Calculated properties

With GGA-PBEsol, we obtain for hexagonal niobium diboride (NbB2) a S_298.15 of 39.06 J/(mol K). Measurements on it find a standard entropy of 37.7 J/(mol K) (298 K).
Calculations on zircon-type yttrium phosphate (YPO4) with GGA-PBEsol yield an isotropically averaged linear thermal expansion coefficient (TEC) at 300 K of 4.626 10⁻⁶/K, a linear thermal expansion coefficient perpendicular to the c axis at 300 K of 4.334 10⁻⁶/K, a linear thermal expansivity along c at 300 K of 5.211 10⁻⁶/K, a heat-capacity-weighted average of the mode Grüneisen parameters at 300 K of 0.846, a Cp (300 K) of 100.62 J/(mol K) and a S_298.15 of 93.60 J/(mol K). Experimentally, it has a linear thermal expansion coefficient of 5.4 10⁻⁶/K (xenotime, high-temperature XRD), a linear thermal expansion coefficient of 6.2 10⁻⁶/K (zircon, 293 to 1273 K, dilatometer), a linear thermal expansion coefficient of 5.9 10⁻⁶/K (zircon, along c, 293 to 793 K, high-temperature XRD), a heat capacity of 99.24 J/(mol K) (298.15 K, experimental value quoted from Gavrichev et al. 2010) and a standard entropy of 93.84 J/(mol K) (298.15 K, experimental value quoted from Gavrichev et al. 2010).